Compound & Space group & System & Method & Result & experimental value \\
\hline
KVO$_8$I$_2$ & P2$_1$/c, #14 & - & r²SCAN & m*$_{DOS}$ (electrons) 6.0 m_0; CB effective density of states at 300 K 3.7e+20 cm^-3; E$_{CB2}$ − E$_{CB1}$ 0.00 eV; effective mass of holes 23 m_0; effective hole mass for density of states calculations 21 m_0; effective valence band density of states (300 K) 2.4e+21 cm^-3 & - \\
AlPS$_3$ & C2/m, #12 & - & r²SCAN+D3(BJ) & V/N 22.2 Å^3/atom & - \\
alpha-tin monosulfide & - & - & r²SCAN+rVV10 shifted to the HSE06 gap & refractive index along the a axis at 589 nm 4.12; real part of the refractive index for E ∥ b at 589 nm 4.66; refractive index at 589 nm for light polarized along c 4.26 & SnS (Pnma): refractive index = 3.6 (single crystal, doped, infrared reflectivity) \\
Cd$_3$MgO$_4$ & Pmmm, #47 & lithium dopant on a cadmium site (Li$_{Cd}$), site 2t at 0.5 0.5 0.24, in the chemical-potential limit that minimizes its formation energy & r²SCAN with HSE06 band edges & formation energy E$_f$ of the defect with charge +1 for a Fermi level at the top of the valence band 2.07 eV; formation energy E$_f$ of the defect with charge 0 for a Fermi level at the top of the valence band 1.31 eV; formation energy E$_f$ of the defect with charge -1 for a Fermi level at the top of the valence band 1.32 eV & - \\
Co$_3$YLa & Cmcm, #63 & - & r²SCAN & d$_{NN}$(Co–Co) 2.27 Å; distance between the nearest yttrium and cobalt atoms 2.92 Å; distance between the nearest lanthanum and cobalt atoms 3.12 Å & - \\
NiRuTi$_2$Sb$_2$ & I$\bar{4}$2d, #122 & (110) surface, 8.5 Å thin film & TASK & calculated lowest direct bandgap 0.388 eV & - \\
gold(III) oxide & Fdd2, #43 & iron dopant on a gold site (Fe$_{Au}$) & r²SCAN with HSE06 band edges & zero-phonon line (ZPL) for electron capture at q = +1 1.49 eV; reorganization energy for electron capture by the q = +1 defect 0.42 eV; ⟨ħω⟩ (e⁻ capture, initial q = +1) 52 meV; lower bound on the Huang–Rhys factor S for electron capture in charge state +1 8.1; classical nonradiative multiphonon (NMP) barrier for electron capture in charge state +1 0.68 eV; peak emission energy E$_{em}$ for electron capture at charge +1 (if radiative) 1.07 eV & - \\
kesterite copper zinc germanium sulfide & I$\bar{4}$, #82 & calcium dopant on a zinc site (Ca$_{Zn}$), 1 out of 5 & r²SCAN0 & calculated max. energy gap near E$_F$ 3.070 eV; calculated energy gap between occupied and unoccupied states 3.070 eV & undoped Cu2ZnGeS4 (I-4): band gap = 2.07 eV (300 K, optical transmission) \\